Calculated properties

crystal & symmetry & system & experiment & method & volume [Å³/atom] \\
\hline
tetragonal InTe & I4/mcm & +0.8% [001] uniaxial strain & unstrained InTe (Fm-3m): volume = 29.22 Å³/atom (diffraction) & PET-OMat-S (machine-learned potential) & 34 \\